Within DFT (r2SCAN), SmMnCoSiC (Cmc21) (remark: 4f moments left out) is found to have a maximum on-site magnetic moment of 2.35 μB, a magnetization of 0.00 T, a Fermi-level spin polarization magnitude of 0.0 % and an energy change from FM to the most stable non-FM ordering of -23 meV per magnetic atom.
CuBe3S4 (P-4m2) was studied in r2SCANh, where its maximum on-site magnetic moment equals 0.15 μB and its magnetization equals 0.03 T.
Zn4FeScO7 (P3m1) was studied in r2SCAN+U, where its maximum on-site magnetic moment equals 3.77 μB, its magnetization equals 0.00 T and its energy change from FM to the most stable non-FM ordering equals -229 meV per magnetic atom.
As measured, MnIrSi (Pnma) has an ordered moment of 3.8 μB (for Mn, non-collinear cycloidal magnetic structure, neutron scattering). MnIrSi (Pnma) was studied in DFT (r2SCAN), where its maximum on-site magnetic moment equals 3.86 μB, its magnetization equals 0.00 T, its Fermi-level spin polarization magnitude equals 0.0 % and its energy change from FM to the most stable non-FM ordering equals -24 meV per magnetic atom.
Zn2Ni3O6 (C2/m) was studied in r2SCAN+rVV10, where its maximum on-site magnetic moment equals 1.26 μB, its magnetization equals 0.44 T, its Fermi-level spin polarization magnitude equals 100 % and its energy change from FM to the most stable non-FM ordering equals 11 meV per magnetic atom.
Experimentally, UPS (P4/nmm) has a saturation moment per atom of 0.3433 μB (single crystal, 20 K, vibrating-sample magnetometry). Experimentally, UPS (ZrSiS type, P4/nmm) has an ordered moment of 1.6 μB (for U). UPS (Pmma) was studied in DFT (r2SCAN) (remark: the magnetic order is undecided), where its maximum on-site magnetic moment equals 2.35 μB, its magnetization equals 0.50 T, its Fermi-level spin polarization magnitude equals 75 % and its energy change from FM to the most stable non-FM ordering equals 2 meV per magnetic atom.
CsMnFeSe3 (C2221) was studied in r2SCAN+rVV10, where its maximum on-site magnetic moment equals 4.25 μB, its magnetization equals 0.00 T and its energy change from FM to the most stable non-FM ordering equals -274 meV per magnetic atom.
Within DFT (r2SCAN), ThMnCo2Ni2 (Cmmm) is found to have a maximum on-site magnetic moment of 3.36 μB, a magnetization of 0.88 T, a Fermi-level spin polarization magnitude of 50 % and an energy change from FM to the most stable non-FM ordering of 13.5 meV per magnetic atom.
Ba2MnO2(BO3) (Ima2) was studied in r2SCAN+U+rVV10 (remark: the magnetic order is undecided), where its maximum on-site magnetic moment equals 3.55 μB, its magnetization equals 0.39 T, its Fermi-level spin polarization magnitude equals 90 % and its energy change from FM to the most stable non-FM ordering equals 2 meV per magnetic atom.
Ba6PdHg3 (Immm) was studied in DFT (r2SCAN), where its maximum on-site magnetic moment equals 0.06 μB, its magnetization equals 0.01 T, its Fermi-level spin polarization magnitude equals 0.0 % and its energy change from FM to the most stable non-FM ordering equals 8.4 meV per magnetic atom.
Within r2SCAN+U, cesium ferrate(VI) (Cs2FeO4) (C2/m) is found to have a maximum on-site magnetic moment of 1.42 μB, a magnetization of 0.00 T and an energy change from FM to the most stable non-FM ordering of -1 meV per magnetic atom.
EuSbS2F (P4/nmm) was studied in r2SCAN+rVV10 (remark: the magnetic order is undecided), where its maximum on-site magnetic moment equals 6.55 μB, its magnetization equals 0.76 T, its Fermi-level spin polarization magnitude equals 79 % and its energy change from FM to the most stable non-FM ordering equals 0.0 meV per magnetic atom.
Within DFT (r2SCAN), CaVSiO5 (P21/c) is found to have a maximum on-site magnetic moment of 0.73 μB, a magnetization of 0.00 T and an energy change from FM to the most stable non-FM ordering of -1 meV per magnetic atom.
Measurements on CrSb2 (Pnnm) find an ordered moment of 1.94 μB (marcasite/loellingite type, for Cr, 4 K, neutron diffraction). Measurements on CrSb2 (I4/mcm) find a saturation moment per atom of 0.4 μB (saturation moment). marcasite-type chromium diantimonide was studied in DFT-PBE, where its maximum on-site magnetic moment equals 2.59 μB, its magnetization equals 0.00 T, its Fermi-level spin polarization magnitude equals 0.0 % and its energy change from FM to the most stable non-FM ordering equals -154.3 meV per magnetic atom.
Within r2SCAN+rVV10, ZrMn4Ga2Sn (I4/mmm) is found to have a maximum on-site magnetic moment of 3.50 μB, a magnetization of 1.12 T, a Fermi-level spin polarization magnitude of 8 % and an energy change from FM to the most stable non-FM ordering of 45 meV per magnetic atom.
Within r2SCAN+U, BaNi3O6 (Cmcm) is found to have a maximum on-site magnetic moment of 1.66 μB, a magnetization of 0.00 T and an energy change from FM to the most stable non-FM ordering of -4 meV per magnetic atom.
Within r2SCAN+rVV10, KCo2O4 (P21/m) (remark: the magnetic order is undecided) is found to have a maximum on-site magnetic moment of 0.41 μB, a magnetization of 0.14 T and an energy change from FM to the most stable non-FM ordering of 0.0 meV per magnetic atom.
Within DFT (r2SCAN), CeNi2Al4Ge2 (P-3m1) (remark: the magnetic order is undecided) is found to have a maximum on-site magnetic moment of 0.99 μB, a magnetization of 0.00 T, a Fermi-level spin polarization magnitude of 0.0 % and an energy change from FM to the most stable non-FM ordering of -1 meV per magnetic atom.
Zr5Ga2Si (I4/mcm) was studied in DFT (r2SCAN), where its maximum on-site magnetic moment equals 0.56 μB, its magnetization equals 0.25 T, its Fermi-level spin polarization magnitude equals 35 % and its energy change from FM to the most stable non-FM ordering equals 13 meV per magnetic atom.
LaMnSiSb (I4/mmm) was studied in DFT (r2SCAN), where its maximum on-site magnetic moment equals 3.73 μB, its magnetization equals 0.00 T, its Fermi-level spin polarization magnitude equals 0.0 % and its energy change from FM to the most stable non-FM ordering equals -190 meV per magnetic atom.
KBi2FeO6 (R3) was studied in DFT (r2SCAN), where its maximum on-site magnetic moment equals 3.75 μB, its magnetization equals 0.00 T and its energy change from FM to the most stable non-FM ordering equals -131 meV per magnetic atom.
KCuNiF6 (P4/nmm) was studied in r2SCAN+U, where its maximum on-site magnetic moment equals 1.54 μB, its magnetization equals 0.00 T and its Fermi-level spin polarization magnitude equals 0.0 %.
cesium tetrachlorochromate(II) (Cs2CrCl4) (Cmce) was studied in DFT (r2SCAN) (remark: the magnetic order is undecided), where its maximum on-site magnetic moment equals 3.45 μB, its magnetization equals 0.21 T and its energy change from FM to the most stable non-FM ordering equals 0.1 meV per magnetic atom.
Within DFT (r2SCAN), Sr3Cu5O10 (P-1) is found to have a maximum on-site magnetic moment of 0.53 μB, a magnetization of 0.00 T, a Fermi-level spin polarization magnitude of 0.0 % and an energy change from FM to the most stable non-FM ordering of -7 meV per magnetic atom.
FeCl (F-43m) was studied in r2SCAN+U+rVV10, where its maximum on-site magnetic moment equals 2.65 μB, its magnetization equals 0.00 T and its energy change from FM to the most stable non-FM ordering equals -39 meV per magnetic atom.
Within DFT (r2SCAN), Ti4Rh5Sn6 (R-3m) is found to have a maximum on-site magnetic moment of 0.57 μB, a magnetization of 0.00 T, a Fermi-level spin polarization magnitude of 0.0 % and an energy change from FM to the most stable non-FM ordering of -0.6 meV per magnetic atom.
BiMnTe2I (P3m1) was studied in r2SCAN+rVV10, where its maximum on-site magnetic moment equals 4.52 μB, its magnetization equals 0.00 T and its energy change from FM to the most stable non-FM ordering equals -2 meV per magnetic atom.
Within r2SCAN+U, VWF6 (R-3) is found to have a maximum on-site magnetic moment of 2.19 μB, a magnetization of 0.54 T and an energy change from FM to the most stable non-FM ordering of 7 meV per magnetic atom.
Within DFT (r2SCAN), Rb2HgPdF6 (I4/m) is found to have a maximum on-site magnetic moment of 1.33 μB, a magnetization of 0.00 T and an energy change from FM to the most stable non-FM ordering of -51 meV per magnetic atom.
Within DFT (r2SCAN), LiNi4O5 (I4/m) is found to have a maximum on-site magnetic moment of 1.51 μB, a magnetization of 0.00 T, a Fermi-level spin polarization magnitude of 0.0 % and an energy change from FM to the most stable non-FM ordering of -41 meV per magnetic atom.
ThCo2Ni3 (P6/mmm) was studied in DFT (r2SCAN), where its maximum on-site magnetic moment equals 1.46 μB, its magnetization equals 0.50 T, its Fermi-level spin polarization magnitude equals 58 % and its energy change from FM to the most stable non-FM ordering equals 23 meV per magnetic atom.
CsZnMoF6 (Imma) was studied in DFT-PBE, where its maximum on-site magnetic moment equals 1.67 μB, its magnetization equals 0.00 T and its energy change from FM to the most stable non-FM ordering equals -8 meV per magnetic atom.